According to r2SCAN-L, Vac_N[0] (6-fold site) in Ca3MnN3 (Cmcm, orthorhombic) (cell size N_atoms = 56) (remark: doubtful) has a total spin magnetic moment of the cell of 1 μB.
At the r2SCAN+rVV10 level, Na2InSnCl5 (Cmc21, orthorhombic) shows an average Na Bader charge of 0.89 e, an average In Bader charge of 0.78 e, an average Sn Bader charge of 1.32 e and an average Cl Bader charge of -0.77 e.
According to r2SCAN, Sc2FeAlC (P4/mmm, tetragonal) has a formation energy from the elements of -0.4 eV/atom.
According to B3LYP, PdHf18Sn5O48 (C2, monoclinic) has a theoretical band gap of 3.7 eV.
According to HSE06, hcp Ba (P63/mmc) has a mean density of states in a window of roughly ±0.2 eV centred on EF of 1.284 states/eV per atom and a Fermi-surface average of vF of 2.623 10⁵ m/s.
At the HSE06 level, P_Si-Vac_Si in zinc-blende Si0.5Ge0.5 (F-43m, cubic) (ordered alloy phase) (remark: P_Si–v_Si(-3) can rearrange into a lower defect; P_Si–v_Si can rearrange into a lower defect; shallow levels aren't counted) shows a min. stable charge state of -3 e.
According to r2SCAN+U, CaNiP2O7 (P21/c, monoclinic) has an elastic stiffness constant C11 of 208 GPa, an elastic stiffness constant C12 of 91.5 GPa, an elastic stiffness constant C13 of 71.8 GPa, an elastic stiffness constant C22 of 179 GPa, an elastic stiffness constant C23 of 54.5 GPa and an elastic stiffness constant C33 of 196 GPa.
At the r2SCAN level, CeIr3Si2 (P6/mmm, hexagonal) shows a volume per atom of 17 Å3/atom. Measurements on CeIr3Si2 (Imma) find a volume of 16.33 Å³/atom (diffraction).
According to HSE06, Se_i in ordered ZnSe0.875S0.125 (F-43m, cubic) has an E(2+/1+) - E_VBM of 0.26 eV, an E_CBM - E(2+/1+) of 2.20 eV, an E(1+/0) - E_VBM of 0.36 eV and an E_CBM - E(1+/0) of 2.10 eV.
At the HSE06 level, Cu6TaVSe8 (P-4m2, tetragonal) shows a theoretical band gap of 1.8 eV.
At the r2SCAN level, BaPtCd2 (Cmcm, orthorhombic) shows a nearest-neighbour Pt–Cd distance of 2.84 Å and a nearest-neighbour Ba–Pt distance of 3.14 Å.
According to r2SCAN, HfAl2 (I41/amd) has a nearest-neighbour Hf–Al distance of 2.81 Å and a NN Al–Al separation of 2.83 Å.